DFT results

Formula; Space group; System; Functional; Remark; Result; lab value
Al₂Ga₃In₂P₇; R3m; uniaxial strain ∥ [11̄00]: +0.75%; hybrid DFT (HSE06); -; computed band gap 1.8 eV; -
GeNiY₂; P2₁/m; -; DFT (r2SCAN); -; "plasma frequency 2.03 eV; rms Fermi velocity 3.78 ×10⁵ m/s; resistivity times mean free path 48.0 ×10⁻¹⁶ Ω m²; lowest plasma frequency 0.99 eV; highest plasma frequency 2.54 eV; resistivity times mean free path along best axis 31.8 ×10⁻¹⁶ Ω m²"; -
iron diboride; P6₃/mmc; -; DFT (r2SCAN); -; volume 8 Å³ per atom; FeB2 (P6/mmm): volume = 8.12 Å³/atom (diffraction)
N₃SrW; P1; -; DFT (r2SCAN); signs depend on the cell's orientation; "ions' part of the Pockels coefficient (r11) -9.87 pm/V; ions' part of the Pockels coefficient (r33) 6.45 pm/V; ions' part of the Pockels coefficient (r13) 2.94 pm/V; ions' part of the Pockels coefficient (r51) 1.92 pm/V; ions' part of the Pockels coefficient (r32) 2.57 pm/V; ions' part of the Pockels coefficient (r53) 0.22 pm/V"; -